r²SCAN gives Ca2PdH6 (space group Fm-3m) a crystal density of 3.43 g cm⁻³, a signed distance to the hull of all other phases (positive above) of 122 meV/atom, an atomisation energy per atom of 2.92 eV atom⁻¹ and a density of states at the Fermi energy of 0.25 per eV per atom. rev-vdW-DF2 gives orthorhombic copper metagermanate a crystal density of 4.96 g cm⁻³ and a signed distance to the hull of all other phases (positive above) of 68 meV/atom. In the lab, it shows a density of 5.11 g/cm³. PET-MAD-S 1.6 (machine-learned potential) gives rhombohedral lanthanum aluminium oxide (space group R-3c) (under 2 GPa) a mean phonon thermal conductivity κph at a temperature of 300 K of 11.68 W m-1 K-1, a basal-plane (⊥ c) lattice thermal conductivity at room temperature of 11.20 W m-1 K-1, a κph ∥ c at room temperature of 12.63 W m-1 K-1 and a mean phonon thermal conductivity κph at room temperature, excluding phonon-isotope scattering of 11.69 W m-1 K-1. When LaAlO3 (R-3c) at ambient pressure is measured, the thermal conductivity is 9 W/(m K) (295 K) and the thermal conductivity is 0.32 W/(cm K) (single crystal, substrate at superconducting YBCO bolometer operating temperature). PBEsol predicts that kotulskite (palladium monotelluride) (space group P63/mmc) (under uniaxial strain of -3.6% in the [0001] direction) has a resistivity ρ at 300 K of 19.7 μΩ cm. As measured, unstrained PdTe (NiAs-type hexagonal, P63/mmc) has a resistivity of 61.7 μΩ cm (single crystal, 300 K, four-probe resistivity). r2SCAN+D4 gives BiCuSeCl2 (space group Pnma) a net magnetization of 0.00 μ_B/atom. PBEsol, Reuss's bound at 300 K predicts that marcasite-type ruthenium diphosphide (space group Pnnm) has a Reuss-averaged bulk modulus at room temperature (PBEsol) of 200 GPa. AM05 predicts that HfNbC2 (space group I41/amd) has a formation energy from the elements of -0.85 eV atom⁻¹. r²SCAN predicts that Cs2CdPdF6 (space group Fm-3m) has a maximum magnetic moment on an individual atom of 1.41 μB, a Js of 0.00 T and an energy change from FM to the most stable non-FM ordering of -19 meV per magnetic atom. SevenNet-l3i5 (machine-learned potential) gives calcite (calcium carbonate) a mean atomic volume of 12.7 Å3/atom. Experiment gives it a volume of 12.20 Å³/atom (diffraction). r²SCAN predicts that Rb3Lu(PO4)2 (space group P-3) has a net magnetization of 0.00 μ_B/atom. r²SCAN gives substitutional cadmium on the gallium site (site 1 of 3) in ordered In0.25Ga0.75N (space group P3m1) (1 in every 12 substituted) a calculated maximum bandgap in the neighbourhood of the Fermi energy of 0.938 eV and a calculated HOMO-LUMO gap of 0.000 eV. In the lab, In0.25Ga0.75N (alloy, P63mc) shows a band gap of 2.55 eV (film, 105 nm, 295 K, optical transmission). r²SCAN gives Na5Bi2H (space group Cm) a formation energy from the elements of -0.38 eV atom⁻¹. PBE+D3(BJ) predicts that InGaSe2 (space group R3m) has a harmonic average of the effective mass of holes over crystal directions of 0.120 m_0, a polycrystalline shear modulus in the Voigt-Reuss-Hill approximation of 17.24 GPa, a modulus of elasticity (Hill average) of 43.04 GPa, a single-crystal elastic constant C11 of 74.98 GPa and a single-crystal elastic constant C12 of 21.71 GPa. PBE gives a sheet of GaS a unit cell dimension a of 3.626 angstrom, a lattice parameter b of 6.277 angstrom, a mean nearest-neighbour distance of 2.358 angstrom, a thickness t measured between outermost atomic centres of 4.644 angstrom and an average distance d_avg from S to the 3 nearest atoms of 2.358 angstrom. r²SCAN predicts that Li2NiGe (space group F-43m) has an integrated solar absorptance A_sol of an optically flat surface of 31 %, a negative of the ratio of the real to the imaginary part of the permittivity at 633 nm of 1.11, a R(633 nm) of 67 %, a visible light transmittance of a film 10 nm thick of 52 %, a polarization-dependent reflectance difference (633 nm) of 0 points and a ⟨ε2^inter⟩ (λ = 800–2500 nm) of 12.6. r²SCAN predicts that magnesium metasilicate (MgSiO3) (space group Cc) has a crystal density of 2.46 g cm⁻³, a signed distance to the hull of all other phases (positive above) of 124 meV/atom and an atomisation energy per atom of 5.92 eV atom⁻¹. As measured, MgSiO3 (enstatite, Pbca) has a density of 3.21 g/cm³ (theoretical density). PBE predicts that Li4TiO4 (space group Cmcm) (+1% uniaxial strain along [001]) has a mean atomic volume of 10.2 Å3/atom. r²SCAN predicts that U2ReB6 (space group Pbam) has a maximum magnetic moment on an individual atom of 1.57 μB, a Js of 0.00 T, an absolute value of the spin polarization at EF of 0.0 % and an energy change from FM to the most stable non-FM ordering of -26 meV per magnetic atom. PBE gives titanium monosulphide (TiS) (space group P-6m2) a shear modulus μ of 100 GPa and a tensile modulus of 243 GPa. HSE06 gives α-AgSbS2 (space group C2/c) a net magnetization of 0.00 μ_B/atom. WC gives Ba2ZrSnO6 (space group P4/mmm) a harmonic average of the effective mass of holes over crystal directions of 1.256 m_0. r²SCAN gives bismuth tungsten oxide (Bi2WO6) (space group Pca21) a crystal density of 9.29 g cm⁻³ and an atomisation energy per atom of 5.13 eV atom⁻¹. Measurements on Bi2WO6 (Pca21) find a density of 9.5 g/cm³. LDA gives BiSiB3O8 (space group P21/c) a calculated bandgap energy of 3.85 eV. PBE+D3(BJ) predicts that ordered In0.5Ga0.5Se0.75Te0.25 (space group Pm) (remark: without LO-TO splitting) has a highest Γ-point phonon frequency of 258 cm-1. an independent-particle absorption spectrum (r2SCAN+rVV10, shifted to G0W0's gap) predicts that NaMg2PBr2 (space group P-3m1) (gap: G0W0, wavelength: 589, thickness: 500) has a calculated optical absorption edge minus bandgap of 0.11 eV, a refractive index at 589 nm of 2.04 and a birefringence at 589 nm of 0.112. PBEsol predicts that KZn4SnAs2 (space group R-3m) has an electron-phonon resistivity at room temperature along the direction of highest conductivity of 28.04 μΩ cm, a ratio of the largest to the smallest principal resistivity of 197.37, an electron-phonon resistivity at 77 K in the Ziman approximation of 9.44 μΩ cm, a phonon-limited temperature coefficient of resistivity α (300 K) of 0.34 % per K, a Drude scattering time τ at room temperature of 8.2 fs and a plasma frequency (PBEsol) of 3.76 eV. r2SCAN+rVV10 gives PtSnS (space group Pca21) a crystal density of 9.94 g cm⁻³, a signed distance to the hull of all other phases (positive above) of -118 meV/atom and an atomisation energy per atom of 4.90 eV atom⁻¹. Measurements on PtSnS (orthorhombic) find a density of 10.06 g/cm³ (X-ray density). r2SCAN+D4 predicts that scandium carbodiimide (Sc2(CN2)3) (space group C2/m) has a calculated bandgap energy of 3.10 eV. r²SCAN predicts that La3AlC (space group R3m) has a crystal density of 5.33 g cm⁻³, a signed distance to the hull of all other phases (positive above) of 31 meV/atom, an atomisation energy per atom of 4.89 eV atom⁻¹ and a density of states at the Fermi energy of 0.43 per eV per atom. r²SCAN gives CaTi2O4 (space group I4122) a crystal density of 4.07 g cm⁻³, a signed distance to the hull of all other phases (positive above) of 113 meV/atom and an atomisation energy per atom of 6.41 eV atom⁻¹. r²SCAN gives ThNiAl3 (space group I4mm) a crystal density of 6.68 g cm⁻³, a signed distance to the hull of all other phases (positive above) of -11 meV/atom, an atomisation energy per atom of 4.88 eV atom⁻¹ and a density of states at the Fermi energy of 0.25 per eV per atom. r²SCAN gives Sc7Os2Te2 (space group Imm2) (spin-restricted) a mean atomic volume of 22.0 Å3/atom.